DFT results

formula & space group & system & experiment & theory & volume [Å³ per atom] \\
\hline
orthorhombic Cr$_2$Ni$_6$P$_3$ & Pmmn & - & - & GGA-PBE & 11.3 \\
triclinic Sc(OH)$_2$Br & P$\bar{1}$ & - & - & r²SCAN+rVV10 & 12.3 \\
orthorhombic Mn$_4$AsCl$_5$ & Imma & - & - & r²SCAN+U+rVV10 & 33.0 \\
body-centered cubic vanadium metal & - & +0.75% biaxial strain in the (110) plane & unstrained V (Im-3m): volume = 13.86 Å³/atom (diffraction) & r²SCAN & 13.3 \\
orthorhombic Sr$_3$SnSe$_2$S$_2$ & Fmm2 & - & - & HSE & 28.8 \\
low quartz (silicon(IV) oxide) & - & -0.5% biaxial strain in the (0001) plane & unstrained SiO2 (P3221): volume = 12.56 Å³/atom (298 K, diffraction) & WC & 12.2 \\
rhombohedral GaAlN$_2$ & R3m & -1% uniaxial strain along [1-100] & - & GGA-PBEsol & 10.9 \\
FeRhO3 & R3c & - & - & PBE+U & 10.7 \\
cubic BaAuBi & F$\bar{4}$3m & - & BaAuBi (P63/mmc): volume = 31.84 Å³/atom (diffraction) & r²SCAN+rVV10 & 33.0 \\
tetragonal Na$_2$Ba$_3$Te$_2$F$_4$ & I4/mmm & - & - & r²SCAN+rVV10 & 24.9 \\
monoclinic potassium bismuth disulfide & P2$_1$/c & - & KBiS2 (R-3m): volume = 27.18 Å³/atom (293 K, diffraction) & r²SCAN+rVV10 & 27.5 \\
Ag2CrO4 & Fd-3m & - & Ag2CrO4 (Pnma): volume = 13.99 Å³/atom (diffraction) & r²SCAN & 13.0 \\
triclinic Mn$_3$CrO$_8$ & P1 & - & - & r²SCAN & 10.0 \\
nickeline (NiAs) & P63/mmc & - & volume = 14.07 Å³/atom (diffraction) & GGA-PBE & 14.6 \\
orthorhombic stannous chlorofluoride & Pnma & - & volume = 22.59 Å³/atom (diffraction) & r²SCAN+rVV10 & 23.0 \\
tetragonal Na$_2$SrZn & P4mm & - & - & r²SCAN & 33.4 \\
triclinic Na$_4$CuPdF$_8$ & P$\bar{1}$ & +2.4% biaxial strain in the (001) plane & - & r²SCAN & 12.8 \\
alpha-aluminium & - & at 10 GPa & Al (Fm-3m) at ambient pressure: volume = 16.41 Å³/atom (diffraction) & EAM (force field) & 15.0 \\
tetragonal Li$_3$In & P4/mmm & - & - & r²SCAN & 18.6 \\
hexagonal Pr$_2$Br$_3$Cl$_3$ & P$\bar{6}$ & - & - & r²SCAN+rVV10 & 27.7 \\
tetragonal Pt$_3$In & I4/mmm & - & Pt3In (Pm-3m): volume = 15.86 Å³/atom (diffraction) & r²SCAN & 16.3 \\
LuMgPtIn & F-43m & - & - & r²SCAN & 19.2 \\
rhombohedral NaAl(CO$_3$)$_2$ & R$\bar{3}$ & - & - & r²SCAN & 9.7 \\
hexagonal lutetium orthoaluminate & P6$_3$/mmc & - & - & GGA-PBE & 11.6 \\
LuNiP & P-6m2 & - & - & r²SCAN & 15.9 \\
rhombohedral VTaCSi & R3m & - & - & MACE-MPA-0 (machine-learned potential) & 13.0 \\
forsterite (dimagnesium silicate) & - & - & volume = 10.34 Å³/atom (diffraction) & r²SCAN & 10.3 \\
B2 ZrRu & - & - & volume = 17.21 Å³/atom (diffraction) & SevenNet-0 (machine-learned potential) & 17.7 \\
BeSO4 & I-4 & - & volume = 11.59 Å³/atom (diffraction) & r²SCAN & 11.6 \\
CH4O2Se & P-1 & - & - & PBE+D3 & 10.7 \\
ZrSiC2 & P63mc & - & - & GGA-PBEsol & 13.1 \\
tetragonal HfTiCu & I4mm & - & - & r²SCAN+rVV10 & 16.7 \\